DFT results

* ScRu₄Ge₃ in I4/mmm: r²SCAN L* (CIELAB colour) 74, a* coordinate in CIELAB color space 0.00, b* value -1, CIELAB chroma 1
* FrUI6 in C2: r2SCAN+U Fr-site Vzz 6.45 ×10²¹ V/m², electric field gradient asymmetry η at the francium nucleus 0.09
* CaSi₂B₂O₈ in P1̄, (11̄0)-oriented surface, top layer 2 B, then CaO₄, from the bulk band edges: r²SCAN surface electron affinity χ -0.3 eV
* beta-cuprous tetrachloroaluminate: r2SCAN+rVV10 avg. on-site spring constant k of Cu 49 N/m, avg. on-site spring constant k of Al 256 N/m, avg. on-site spring constant k of Cl 104 N/m
* Mg4Nb2O9 in P-3c1: r²SCAN Nb 4d orbital occupancy per atom 2.5, occupied Nb 4d band center relative to the valence band maximum -3.45 eV, O 2p orbital occupancy per atom 5.1, occupied O 2p band center relative to the valence band maximum -1.95 eV
* KNaCu₂Se₂ in P3̄m1, (0001) biaxial strain, ε = -3%: r2SCANh calculated lowest direct band-gap energy E_dir 1.216 eV
* BaSr2Y6O12 in P-6: r²SCAN Ba-site Vzz 26.1 ×10²¹ V/m², electric field gradient asymmetry η at the barium nucleus 0.00, magnitude of e²qQ/h at the Ba site 149 MHz, highest zero-field quadrupole resonance frequency of the Ba nuclei 74.4 MHz
* TlAg3TiTe4 in P-43m: r2SCAN+rVV10 E above hull 85 meV/atom, energy of cohesion 3.28 eV/atom, mass per unit volume 6.07 g/cm3, formation energy per atom including spin-orbit coupling -0.288 eV/atom
* defect chalcopyrite cadmium aluminum selenide in I4̄, (001) biaxial strain, ε = +1.6%: HSE06@PBE calculated lowest direct band-gap energy E_dir 2.861 eV [expt.: CdAl2Se4 (I-4): optical gap 2.95 eV (assuming a direct transition, at room temperature, by optical transmittance and reflectance, on a single crystal)]
* Rb₂PdI₂Br₄ in I4/mmm: r2SCAN+rVV10 specific isochoric heat capacity cv at T = 298 K 0.258 kJ/(kg K)
* LaNbIr₂Al in I4̄m2: r²SCAN C11 175 GPa, C12 136 GPa, C13 145 GPa, C33 201 GPa, C44 15.7 GPa, C66 31.8 GPa
* La2AgAu3Si4 in P-4m2: r²SCAN L* (CIELAB colour) 76, a* coordinate in CIELAB color space 0.00, b* value -3, CIELAB chroma 3